Simulation summary

## tetragonal Ca<sub>4</sub>RhPd<sub>3</sub> (No. 123)
r²SCAN results
unscreened free-electron (Drude) plasma energy: 4.15 eV
lowest bare plasma energy over all polarisations: 4.02 eV
lowest-energy plasmon: 9.85 eV
plasmonic FOM (−Re ε/Im ε) at 633 nm: 1.2
α<sub>s</sub> (opaque sample): 32 %
visible transmittance T<sub>vis</sub> at a film thickness of 10 nm: 45 %

## hexagonal Zn<sub>2</sub>In<sub>2</sub>S<sub>5</sub> (No. 186)
r2SCAN and r2SCAN+rVV10 results
high-frequency dielectric constant: 7.28
ionic permittivity: 5.14
index of refraction: 2.70
birefringence: 0.176
below-bandgap Fresnel reflectance: 0.211
α<sub>el</sub>: 31.7 Å³ per formula unit

## Tl4SSe (C2/m)
r2SCAN+rVV10 results
density of states within about 0.2 eV of the Fermi energy: 0.061 states/eV per atom
Voigt–Reuss–Hill shear modulus: 9.55 GPa
VRH-averaged elastic modulus E: 25.01 GPa
Poisson's ratio (Voigt–Reuss–Hill average): 0.309
isotropic aggregate V<sub>P</sub>: 2.035 km s⁻¹
transverse elastic wave velocity in the polycrystal: 1.069 km s⁻¹

## triclinic Cs<sub>2</sub>PbO<sub>2</sub> (No. 2)
r2SCAN+rVV10 results
enthalpy of formation: -1.43 eV/atom

## monoclinic Li<sub>2</sub>SnS<sub>3</sub> (No. 15)
r²SCAN results
√⟨u²⟩ per Cartesian component for Li at 298 K: 0.173 Å
√⟨u²⟩ per Cartesian component for Sn at 298 K: 0.087 Å
√⟨u²⟩ per Cartesian component for S at 298 K: 0.098 Å

## Ti2S3 (C2/m), (10-1) surface, ending in Ti2S3 over Ti2S3
r²SCAN results
out-of-plane displacement of outer titanium atoms (positive away from the slab centre): -0.23 Å

## tetragonal ZrMnRu<sub>2</sub> (No. 123)
r²SCAN results
J<sub>s</sub>: 0.66 T
spin polarization at the Fermi level: 49 %

## Ra2ScO3F (I4mm)
r²SCAN results
electron density-of-states effective mass: 0.71 m_0
effective DOS N<sub>c</sub> (T = 300 K): 1.5e+19 cm^-3
spacing of the two lowest CBs: 0.38 eV
effective mass of holes: 3.1 m_0
m<sub>h</sub>* (DOS): 6.4 m_0
effective density of states in the valence band at room temperature: 4.1e+20 cm^-3

## orthorhombic Na<sub>4</sub>SrBr<sub>6</sub> (No. 63)
HSE06 results
theoretical energy band gap: 5.41 eV

## In(101) on Mg-terminated KMgF<sub>3</sub>(001)
r2SCAN+rVV10 results
remark: this method failed a lab check: a work of adhesion's change between two substrates
W<sub>sep</sub>: 0.350 J m⁻²
work of adhesion W<sub>ad</sub> (at most 2γ_metal): 0.346 J m⁻²
contact angle: 109 deg

## monoclinic Mn<sub>3</sub>FeGe<sub>2</sub>F<sub>12</sub> (No. 5)
rev-vdW-DF2+U results
largest single-site spin moment (m<sub>max</sub>): 4.679 μ_B

## tetragonal ScIn<sub>3</sub>F<sub>6</sub> (No. 87)
r²SCAN results
enthalpy of formation: -2.71 eV/atom

## TlCdBr3 (Pnma), (010) surface, 8.2 Å film
HSE06 results
remark: doubtful: a label or description may not fit the structure that was computed
surface electron affinity: 2.57 eV

## tetragonal ZrPtAl<sub>5</sub> (No. 123)
r²SCAN results
mean Zr Bader volume: 16.3 Å3
mean Pt Bader volume: 38.2 Å3
mean Al Bader volume: 13.1 Å3

## orthorhombic AgZn<sub>3</sub>Ga (No. 63)
r²SCAN results
EFG tensor eigenvalue V<sub>zz</sub> for Ag: 1.09 ×10²¹ V/m²
(V<sub>xx</sub> − V<sub>yy</sub>)/V<sub>zz</sub> at the Ag site: 0.01
EFG tensor eigenvalue V<sub>zz</sub> for Ga: 6.37 ×10²¹ V/m²
(V<sub>xx</sub> − V<sub>yy</sub>)/V<sub>zz</sub> at the Ga site: 0.18
Ga NQCC (absolute value): 26.4 MHz
position of the highest-frequency peak in the gallium NQR spectrum: 13.2 MHz

## Cr3Si-type Mo<sub>3</sub>Sn
PBEsol results
enthalpy of formation: 0.01 eV/atom

## B1 cadmium(II) sulfide, -1% biaxial strain in the (110) plane
HISS results
theoretical direct gap E<sub>g</sub>,dir: 3.485 eV
strain energy: 1.889 meV atom⁻¹
half-trace of the in-plane stress tensor (compression negative): -1.522 GPa
observed: unstrained CdS (P63mc): band gap 2.58 eV (at 1.3 K)

## orthorhombic U<sub>3</sub>Fe<sub>2</sub>Si<sub>7</sub> (No. 65)
r²SCAN results
d<sub>NN</sub>(Fe–Si): 2.22 Å
d<sub>NN</sub>(U–Si): 2.83 Å

## monoclinic K<sub>5</sub>OCl (No. 15)
r2SCAN+rVV10 results
d<sub>NN</sub>(K–O): 2.57 Å
d<sub>NN</sub>(K–Cl): 3.23 Å

## monoclinic Sr<sub>2</sub>LaNp<sub>3</sub>N<sub>8</sub> (No. 8)
HSE06 results
theoretical smallest direct band-gap energy E<sub>g</sub>,dir: 1.77 eV

## orthorhombic MoPt (No. 51)
r²SCAN results
superconducting T<sub>c</sub> for a Coulomb pseudopotential of 0.10: 0.80 K
superconducting T<sub>c</sub> for a Coulomb pseudopotential of 0.16: 0.00 K

## hexagonal La<sub>3</sub>RhSn<sub>3</sub>Ge<sub>2</sub> (No. 189)
r²SCAN results
theoretical energy band gap: 0.00 eV

## tetragonal Pd<sub>2</sub>PtGe (No. 123)
r²SCAN results
maximum ρλ over the transport axes: 38.6 ×10⁻¹⁶ Ω m²

## triclinic C<sub>9</sub>H<sub>17</sub>B<sub>10</sub>NO (No. 2)
r2SCAN+SOC results
r²SCAN energy gap with spin-orbit interaction: 3.86 eV